When tetragonal Ti2NiIr (I4/mmm, #139) is calculated with DFT (r2SCAN), the formation energy is -0.7 eV atom⁻¹.
We ran r2SCAN+U on triclinic Co3(HPO4)(PO4)(OH)2 (P1, #1) and found that its crystallographic density D_x is 3.76 g cm⁻³.
We ran DFT-PBEsol on tetragonal TaMo (P4/nmm, #129) ((2,2) superlattice) and found that its crystallographic density D_x is 14.05 g cm⁻³, its mean NN distance is 2.745 Å, its a-axis lattice constant is 3.183 Å, its unit-cell parameter c is 6.459 Å, its average distance d_avg from Mo to the 8 nearest atoms is 2.745 Å and its average distance d_avg from Ta to the 8 nearest atoms is 2.796 Å.
We ran r2SCAN+rVV10 on V2OBr2 (P-3m1) and found that its theoretical smallest valence-to-conduction band separation at the same k-point is 2.25 eV.
When I (orthorhombic, Cmce) is measured, the cohesive energy is 1.11 eV per atom. When I2 (orthorhombic, Cmce) is measured, the density is 4.93 g/cm³ (293 K). When orthorhombic I (iodine) (Cmcm, #63) is calculated with r2SCAN+rVV10, the crystallographic density D_x is 5.09 g cm⁻³, the E_hull (compound itself excluded from the hull) is 102 meV/atom, the atomization energy per atom is 1.35 eV atom⁻¹ and the total DOS at the Fermi energy is 0.86 per eV per atom.
When tetragonal BaZnIn3 (I4mm, #107) is calculated with DFT (r2SCAN), the volume per atom is 27 Å³/atom.
When monoclinic CrFeGe2 (P2_1, #4) is calculated with DFT (r2SCAN), the crystallographic density D_x is 7.81 g cm⁻³, the E_hull (compound itself excluded from the hull) is 93 meV/atom, the atomization energy per atom is 3.91 eV atom⁻¹ and the total DOS at the Fermi energy is 0.27 per eV per atom.
We ran DFT-PBE on cubic Rh (rhodium metal) (Fm-3m, #225) and found that its D(E) averaged from about 0.4 eV below to about 0.4 eV above E_F is 1.478 states/eV per atom.
When rhombohedral Li3AgNb4O12 (R3, #146) is calculated with r2SCAN+rVV10, the volume per atom is 11 Å³/atom.
We ran DFT (r2SCAN) on Zr2WGe2 (P4/mbm) and found that its net magnetization is 0.0 μB/atom.
When CaPdTl (P-62m) is calculated with DFT (r2SCAN), the crystallographic density D_x is 8.41 g cm⁻³, the E_hull (compound itself excluded from the hull) is -33 meV/atom, the atomization energy per atom is 3.37 eV atom⁻¹ and the total DOS at the Fermi energy is 0.49 per eV per atom.
When orthorhombic ordered Hf0.75Zr0.25O2 (Pmm2, #25) (ε_biax = -0.8% in the (001) plane) is calculated with DFT-PBE, the volume per atom is 11 Å³/atom.
We ran r2SCAN+rVV10 on trigonal PtC6BiTe (P3m1, #156) and found that its crystallographic density D_x is 6.86 g cm⁻³, its E_hull (compound itself excluded from the hull) is 66 meV/atom, its atomization energy per atom is 6.44 eV atom⁻¹ and its total DOS at the Fermi energy is 0.16 per eV per atom.
Measurements on unstrained ZnS (P63mc) find a hole mass of 0.49 m_e (in the basal plane, top). When wurtzite ZnS (P63mc) (+3% biaxial strain in the (0001) plane, other dimensions held) is calculated with GLLB-SC, the directional harmonic mean hole mass ⟨1/m_h*⟩⁻¹ is 0.457 m₀.
We ran r2SCAN+U on FeMoO4 (I4/mmm) and found that its largest atomic magnetic moment is 3.88 μB, its net magnetization is 0.10 T, its absolute spin polarisation at the Fermi level is 56 % and its FM stabilisation energy against the most favourable competing order is -61 meV per magnetic atom.
We ran DFT (r2SCAN) on cubic Zr6Fe14Co8Zn (F-43m, #216) and found that its formation energy is -0.1 eV atom⁻¹.